crystal & symmetry & theory & γ$_{el}$ [mJ/(mol K²)] & expt. \\
\hline
A15 Ti3Ir & Pm-3n & PBEsol+DMFT & 18.944 & Sommerfeld coefficient = 22.48 mJ/(mol K²) (from the heat capacity, on a polycrystal) \\
Sc5RhGa4 & P4/mmm & PBEsol+DMFT & 10.56 & - \\
RhNi6Cu & P4/mmm & PBEsol+DMFT & 69.976 & - \\
RuCrMo$_{2}$N$_{4}$ & P$\bar{3}$m1, no. 164 & PBEsol+DMFT & 24.944 & - \\
PdV & P4/mmm, no. 123 & PBEsol+DMFT & 6.950 & - \\
Al$_{3}$Nb$_{4}$ & I4/mmm, no. 139 & PBEsol+DMFT & 16.968 & - \\
Ni$_{8}$Y$_{2}$SiGe & Immm, no. 71 & PBEsol+DMFT & 22.97 & - \\
TlV$_{2}$ & I4/mmm, no. 139 & PBEsol+DMFT & 6.843 & - \\